- rhombohedral GeSb2S4 (space group R3m, #160): rev-vdW-DF2 lattice constant a 3.864 Å, lattice constant c 37.72 Å, density 4.539 g/cm³, mean distance to the nearest neighbour 2.661 Å, shortest distance from S to its first shell of neighbours 2.527 Å, longest distance from S to its first shell of neighbours 2.915 Å
- tetragonal RbKCdO2 (space group I4mm, #107): r2SCAN meta-GGA lattice constant a 3.998 Å, lattice constant c 14.30 Å, density 3.908 g/cm³, mean distance to the nearest neighbour 2.270 Å
- tetragonal SnZrO3 (space group P4mm, #99), under uniaxial strain of -0.5% in the [110] direction: r2SCAN meta-GGA lattice constant a 4.072 Å, lattice constant c 4.361 Å, density 5.924 g/cm³, shortest distance from Sn to its first shell of neighbours 2.426 Å, longest distance from Sn to its first shell of neighbours 2.426 Å
- rhombohedral MgZnSeTe (space group R3m, #160), arsenic on the selenium site, 1 of 7 replaced: r2SCAN meta-GGA lattice constant a 4.262 Å, lattice constant c 21.09 Å, mean distance from the doped site to its 4 nearest neighbours 2.490 Å, change in volume per atom 0.046 %
- monoclinic Ag7PbP3S12 (space group P2_1/c, #14): DFT (PBEsol) lattice constant a 10.679 Å, lattice constant b 9.756 Å, lattice constant c 20.991 Å, cell angle β 119.05 degrees
- cubic LaV2Al20 (space group Fd-3m, #227): r2SCAN meta-GGA lattice constant a 14.476 Å [measured: a = 14.623 Å (293 K, diffraction)]
- cubic Bi2Pd (space group Fm-3m, #225): r2SCAN meta-GGA lattice constant a 6.811 Å, density 11.02 g/cm³, mean distance to the nearest neighbour 2.949 Å [measured: Bi2Pd (α, C2/m): density = 11.65 g/cm³ (X-ray density)]
- cubic PdGa (space group P2_13, #198): r2SCAN meta-GGA lattice constant a 4.905 Å [measured: a = 4.88 Å (FeSi type (B20))]
- tetragonal stannous oxide: rVV10 lattice constant a 3.890 Å, lattice constant c 4.948 Å [measured: a = 3.802, c = 4.836 Å (tetragonal)]
- orthorhombic silicon dioxide (space group Ibam, #72): r2SCAN meta-GGA lattice constant a 4.849 Å, lattice constant b 10.77 Å, lattice constant c 8.929 Å, density 2.568 g/cm³, mean distance to the nearest neighbour 1.609 Å [measured: SiO2 (hexagonal): density = 2650 kg/m³ (298 K)]
- monoclinic chromium trichloride (space group C2/m, #12): r2SCAN-L lattice constant a 5.995 Å, lattice constant b 10.388 Å, lattice constant c 6.244 Å, cell angle β 108.04 degrees [measured: a = 5.967, b = 10.332, c = 6.131 Å (single crystal, 293 K, single-crystal X-ray diffraction, on the paper's own axes)]
- monoclinic indium(III) oxide (space group C2/m, #12): DFT (PBEsol) lattice constant a 13.62 Å, lattice constant b 3.312 Å, lattice constant c 8.317 Å, density 7.527 g/cm³, mean distance to the nearest neighbour 2.136 Å, β of the conventional cell 101.6 ° [measured: In2O3 (bcc, Ia-3): density = 7.18 g/cm³]